Computed values

CPN3 [Pnma] by r2SCAN+rVV10 → cell volume per atom 13.7 Å³ per atom
Cl$_6$H$_{12}$N$_4$PtSn [Cmce, no. 64] by r2SCAN+rVV10 → cell volume per atom 13.8 Å³ per atom; vs lab value: volume = 14.23 Å³/atom (295 K, diffraction)